Calculated properties

| Compound | Symmetry | Case | Method | Sommerfeld parameter γ [mJ/(mol K²)] | experiment |
|---|---|---|---|---|---|
| Sr₂RuRhGe₂ | P4̄m2 | - | PBEsol+DMFT | 8.160 | - |
| LaMo₂B₂N | I4/mmm | - | PBEsol+DMFT | 5.250 | - |
| delafossite PdCoO₂ | - | [112̄0]–[0001] shear strain: +1.2% | PBEsol+DMFT | 1.400 | unstrained PdCoO2 (R-3m): Sommerfeld coefficient = 1.28 mJ/(mol K²) |
| IrRhZnSn | F4̄3m | - | PBEsol+DMFT | 5.832 | - |
| Nb₂Fe | I4/mcm | (100) facet, 9.0 Å thick film | PBEsol+DMFT | 17.157 | - |
| MoNb2W3 | P4/mmm | - | PBEsol+DMFT | 5.952 | - |
| V₃Mo | Cmcm | - | PBEsol+DMFT | 15.460 | - |
| Mn₃SiC | I4/mcm | - | PBEsol+DMFT | 47.550 | - |
| Zr3Co2PtAl3 | P-62m | - | PBEsol+DMFT | 14.490 | - |
| MoAl | Cm | - | PBEsol+DMFT | 4.292 | - |
| ZrTiNbN3 | Imm2 | - | PBEsol+DMFT | 5.862 | - |
| dimanganese boride (Mn2B) | I4/mcm | - | PBEsol+DMFT | 7.071 | Mn2B (phase not stated): Sommerfeld coefficient = 13.761 mJ/(mol K²) |
| VCo | Pm-3m | - | PBEsol+DMFT | 28.98 | - |
| NiAgCu₆ | Pmm2 | - | PBEsol+DMFT | 9.928 | - |
| DyNiIn₂ | Cmcm | - | PBEsol+DMFT | 4.832 | - |
| YRhAl₅ | P4/mmm | - | PBEsol+DMFT | 4.228 | - |
| TiTaO₄ | P2/c | - | PBEsol+DMFT | 43.266 | - |
| FeNiP | P6̄2m | - | PBEsol+DMFT | 32.76 | - |
| Sr₂RhGa | R3m | - | PBEsol+DMFT | 7.272 | - |
| NiCu | P6₃/mmc | - | PBEsol+DMFT | 8.326 | - |
| PtPdNi₂ | R3m | - | PBEsol+DMFT | 51.84 | - |
| Hf₂ZrTi₃N₆ | C2/m | 3 GPa | PBEsol+DMFT | 11.58 | - |
| HfNbPtS₆ | P3m1 | - | PBEsol+DMFT | 7.479 | - |
| VTaSe₄ | P2/c | - | PBEsol+DMFT | 17.646 | - |